| compound | symmetry | functional | volume [Å³ per atom] | experiment |
|---|---|---|---|---|
| 3R-WS2 | R3m | rev-vdW-DF2 | 18 | volume = 17.74 Å³/atom (diffraction) |
| Ac3O4Br | Cm | r²SCAN | 22 | - |